Calculated properties

compound & space group & case & functional & cell volume per atom [Å³ per atom] & experimental value \\
\hline
GeSi3C3Sn & P3m1 & -1% biaxial strain in the (0001) plane & rev-vdW-DF2 & 14.0 & - \\
In$_{3}$STe$_{2}$ & P$\bar{3}$m1, no. 164 & - & PET-OMAD-S (machine-learned potential) & 26.6 & - \\
ordered K$_{0.5}$Na$_{0.5}$Sn$_{2}$As$_{2}$ & P$\bar{6}$m2, no. 187 & - & r²SCAN & 27.4 & - \\
SnGeCl2F2 & P21 & - & r2SCAN+rVV10 & 21.5 & - \\
cristobalite-type BPO4 & I-4 & at 3 GPa & PBE+D3(BJ) & 10.0 & BPO4 (I-4) at ambient pressure: volume = 10.38 Å³/atom (diffraction) \\
MgPbSe$_{2}$ & P4/mmm, no. 123 & - & RPBE & 26.9 & - \\
Heusler Ru$_{2}$TiSn & - & - & r2SCAN+rVV10 & 15.2 & - \\
Re$_{2}$B$_{3}$ & R3m, no. 160 & - & r²SCAN & 9.7 & - \\
PbPtS3 & Pnma & - & r²SCAN & 21.4 & - \\
Sc$_{3}$In$_{3}$TeO$_{12}$ & R3, no. 146 & - & r²SCAN & 11.9 & - \\
CdAl2HfO6 & P-3m1 & - & PBE & 11.5 & - \\
BaScCu$_{8}$ & P6/mmm, no. 191 & - & r²SCAN & 18.0 & - \\
FeNiSi$_{4}$ & P4/mmm, no. 123 & - & r²SCAN & 12.8 & - \\
CsNi2As2 & C2/c & - & r²SCAN & 23.1 & - \\
BN & F-43m & +0.5% biaxial strain in the (111) plane & PBEsol & 5.9 & unstrained BN (F-43m): volume = 5.91 Å³/atom (diffraction) \\
lithium manganese oxide (LiMn$_{2}$O$_{4}$) & Imma, no. 74 & - & r²SCAN & 9.9 & LiMn2O4 (Fd-3m): volume = 10.00 Å³/atom (diffraction) \\